DFT results

With r2SCAN, we obtain for Sr2HfZrAs4 [P2/m] a permittivity at 633 nm (ε1) of 3.2 and a permittivity at 633 nm (ε2) of 14.

Calculations on the BaCaSn2O6 (100) surface [Pmn2_1] (terminated by BaCaO2 over O, from the bulk band edges) with r2SCAN yield a surface electron affinity of 1.9 eV.

Calculations on Ti6Ru5Ir [Immm] with HSE06 yield a density of states within about 0.4 eV of the Fermi level of 0.239 states/eV per atom.

With r2SCAN, we obtain for VGe$_2$ [P6$_2$22] a net moment of 0.1 μB/atom.

With r2SCAN, we obtain for CuSeO4 [P21/m] (at 300 K) a frequency below which heat is carried in 100 nm grains (50%) of 75 cm-1 and a frequency below which heat is carried in 100 nm grains (90%) of 255 cm-1.

Calculations on BaIn2Al2 [P4/nmm] with r2SCAN yield an energy of formation of -0.4 eV/atom.

With SevenNet-0 (machine-learned potential), we obtain for Co$_2$Fe [C2/c] (uniaxial [010] strain of -1.2%) a lowest optical phonon at the zone centre (negative if imaginary) of 108.4 cm⁻¹.

With r2SCAN+rVV10, we obtain for LaAgSe$_2$ [P2$_1$/c] a field gradient Vzz (Ag) of -3.83 ×10²¹ V/m², a field gradient's asymmetry (Ag) of 0.67, a field gradient Vzz (La) of -6.04 ×10²¹ V/m², a field gradient's asymmetry (La) of 0.54, a quadrupole coupling size (La) of 30.1 MHz and a highest NQR line (La) of 6.24 MHz.

With r2SCAN+U, we obtain for a (100)-oriented CrSnGeO$_6$ surface [P4$_2$nm] (terminated by 2 O over O, from the bulk band edges) a surface electron affinity of 7.2 eV.

With r2SCAN+rVV10, we obtain for NaMg$_2$(SO$_3$)$_2$(OH)·H$_2$O [P$\bar{1}$] a shear modulus of 27.0 GPa, a Young's modulus of 68.7 GPa, a Poisson ratio of 0.27, a density of 2.56 g/cm³, a hydrostatic bulk modulus of 44.8 GPa and a universal anisotropy index of 1.9.

With r2SCAN, we obtain for V5Ga4 [I4/mmm] a unscreened plasma energy of free electrons of 1.95 eV, a lowest plasmon of 18.24 eV, a sunlight absorbed by an opaque piece of 45 %, a daylight through a 10 nm film of 15 % and a mean interband ε2 from 800 to 2500 nm of 28.

With HSE06 + spin-orbit coupling, we obtain for electrons in Cs2SnI6 [Fm-3m] a Seebeck coefficient at 900 K (doping 1e+18 per cm³) of -307 μV/K, a Seebeck coefficient at 900 K (doping 1e+19 per cm³) of -276 μV/K and a Seebeck coefficient at 900 K (doping 1e+20 per cm³) of -117 μV/K.

Calculations on Cmmm Nb5B6(010) on I23 Bi12GeO20(100) with r2SCAN+rVV10 yield a shortest distance across of 1.96 Å.

With r2SCAN, we obtain for AlSiO$_3$ [P$\bar{3}$1m] an electron mass (in the ab plane) of 3.3 m_e and an electron mass (along c) of 2.7 m_e.

With HSE06 + spin-orbit coupling, we obtain for 87R-SiC a mean electron mass of 0.51 m_e. When SiC (phase not stated) is measured, the electron mass is 0.6 m_e.

With MACE-MPA-0 (machine-learned potential), we obtain for Ba$_2$Cd$_2$As$_2$O [I4/mmm] a bulk modulus of 46 GPa.

With r2SCAN, we obtain for Nb$_2$Ni$_9$Al [P4/mmm] an energy of formation of -0.3 eV/atom.

Calculations on Ba$_4$CaCu$_2$V$_4$F$_{28}$ [C2] with r2SCAN+U yield a bulk modulus of 44 GPa.

With r2SCAN, we obtain for Au$_2$MnSn [P4/mmm] an electrons per atom (filled shells, Sn 5p) of 2.8 and a band centre from the Fermi level (filled shells, Sn 5p) of -3.96 eV.

Calculations on ScRuAl$_4$ [Pmma] with r2SCAN yield a resistivity times mean free path along worst axis of 24.9 ×10⁻¹⁶ Ω m².

Calculations on a (001)-oriented Cs$_2$Na$_3$TlO$_4$ surface [P2$_1$/c] (terminated by Na over Na and O) with r2SCAN yield a surface energy of 0.4 J/m2.

With r2SCAN, we obtain for La$_8$AgSn$_2$ [C2/m] a states at the Fermi level per eV per atom of its element (La 5d) of 1.09, a states at the Fermi level per eV per atom of its element (La 4f) of 0.12, a states at the Fermi level per eV per atom of its element (Ag 4d) of 0.078, a states at the Fermi level per eV per atom of its element (Sn 5s) of 0.020 and a states at the Fermi level per eV per atom of its element (Sn 5p) of 0.20.

With r2SCAN, we obtain for CeNiGe [P6$_3$/mmc] an electrons per atom (filled shells, Ce 5d) of 2.4, a band centre from the valence band top (filled shells, Ce 5d) of -2.50 eV, an electrons per atom (filled shells, Ce 4f) of 1.1, a band centre from the valence band top (filled shells, Ce 4f) of -0.67 eV, an electrons per atom (filled shells, Ni 3d) of 8.8 and a band centre from the valence band top (filled shells, Ni 3d) of -1.86 eV.

Calculations on a neutral vacancy on the Ga sublattice (site 5 of 6) in InGa$_6$As$_7$ [Cm] (pure-element reservoirs, 42-atom supercell) with HSE06 (remark: doubtful: it includes the strain energy of another functional's geometry) yield a defect formation energy of 4.3 eV.

With r2SCAN+rVV10 shifted to the HSE06 gap, we obtain for TlNpH2Cl8 [P-1] a refractive index at long wavelengths of 1.89, an electronic permittivity of 3.56, a refractive index at 589 nm of 1.95, a birefringence at long wavelengths of 0.099, a birefringence at 589 nm of 0.116 and an onset of direct absorption at 1 per μm of 2.79 eV.

With r2SCAN, we obtain for Ga$_7$AlO$_{12}$ [P$\bar{1}$] (for T = 300 K) a median free path (heat carriers) of 110 nm, a median speed (heat carriers) of 3.8 km/s and a median lifetime (heat carriers) of 22 ps.

With r2SCAN+rVV10, we obtain for TaCl$_4$F [I$\bar{4}$] a volume of 26 Å³/atom. As measured, TaCl4F (I-4) has a volume of 26.39 Å³/atom (diffraction).

With r2SCAN+rVV10, we obtain for C$_5$H$_8$N$_2$O [P$\bar{1}$] a shear modulus of 9.3 GPa, a Young's modulus of 22.8 GPa, a Poisson ratio of 0.23, a density of 1.36 g/cm³, a hydrostatic bulk modulus of 12.2 GPa and a universal anisotropy index of 1.4.

Calculations on MnGa2AsO8 [Cmmm] with r2SCAN+U yield a plasma frequency of 1.55 eV, a rms Fermi velocity of 1.61 ×10⁵ m/s, a resistivity times mean free path of 34.8 ×10⁻¹⁶ Ω m², a lowest plasma frequency of 1.28 eV, a highest plasma frequency of 1.98 eV and a resistivity times mean free path along best axis of 22.2 ×10⁻¹⁶ Ω m².

Calculations on Zr3NiIr2Zn2Al [Amm2] with r2SCAN yield an electrons per atom (filled shells, Zn 3d) of 9.9, a band centre from the Fermi level (filled shells, Zn 3d) of -7.20 eV, an electrons per atom (filled shells, Al 3p) of 2.4 and a band centre from the Fermi level (filled shells, Al 3p) of -3.23 eV.

With r2SCAN+rVV10, we obtain for HfSiO$_4$(100) deposited on WSe$_2$(0001) a work of separation of 0.379 J/m², a shortest distance across of 3.04 Å and an interface dipole of 0.180 eV.

With r2SCAN, we obtain for ZrTiTaNb [F-43m] an electrons per atom (filled shells, Zr 4d) of 3.2, a band centre from the Fermi level (filled shells, Zr 4d) of -1.59 eV, an electrons per atom (filled shells, Ti 3d) of 2.8, a band centre from the Fermi level (filled shells, Ti 3d) of -1.25 eV, an electrons per atom (filled shells, Ta 5d) of 4.0 and a band centre from the Fermi level (filled shells, Ta 5d) of -1.51 eV.